DFT results

ScInB₂O₆ (R3̄)
functional: r2SCAN
volume: 10 Å³/atom

As₂TeS₂ (C2/m)
functional: rev-vdW-DF2
volume: 24 Å³/atom

Mg6GaAl (P4/mmm)
functional: r2SCAN
volume: 20 Å³/atom

ε1-Cu3Ge (Pmmn), -1.5% biaxial strain in the (001) plane
functional: HSE06
volume: 13 Å³/atom

CuGaI₄ (I4̄), at 1.5 GPa
functional: HSE06
volume: 35 Å³/atom
measured: CuGaI4 (I-4) at ambient pressure: volume 35.91 Å³/atom (diffraction)

BaSrOsRhO₆ (R3)
functional: OFR2
volume: 13 Å³/atom

Sc₈Co₂Al (C2/m)
functional: r2SCAN
volume: 21 Å³/atom

Pt2In (P63/mmc), +2% biaxial strain in the (0001) plane
functional: WC
volume: 17 Å³/atom

La₂Rh₄Ga₃Sn (P4̄m2)
functional: r2SCAN
volume: 20 Å³/atom

K₂BiPaO₆ (F4̄3m)
functional: r2SCAN
volume: 16 Å³/atom

Cs3NpF6 (C2/m)
functional: r2SCAN+U
volume: 25 Å³/atom

Ba₄CrAs₄ (P4₂/nmc)
functional: r2SCAN+rVV10
volume: 33 Å³/atom

beta-cristobalite SiO₂ (I4̄2d)
functional: PET-MAD-S 1.6 (machine-learned potential)
volume: 15 Å³/atom
measured: SiO2 (P3221): volume 13.03 Å³/atom (diffraction)

Fe₃Ni₁₂Ru (P4/mmm)
functional: r2SCAN
volume: 11 Å³/atom

CuV₄S₈ (F4̄3m)
functional: r2SCAN
volume: 17 Å³/atom

CuMgAuSiTe₄ (I4̄)
functional: HSE06+D3
volume: 28 Å³/atom